DFT results

Crystal  Space group  Method  Vibrational entropy at 50 K [J/(mol K)]  Vibrational entropy at 100 K [J/(mol K)]  Vibrational entropy at 200 K [J/(mol K)]  Vibrational entropy at 298 K [J/(mol K)]  Vibrational entropy at 600 K [J/(mol K)]  Vibrational entropy at 1000 K [J/(mol K)]  experiment
monoclinic FePO4  P21/c  r2SCAN+U  6.6  25.2  65.4  100.2  180.0  249.6  FePO4 (P3121): standard entropy = 122.2 J/(mol K) (298.15 K, PPMS calorimetry)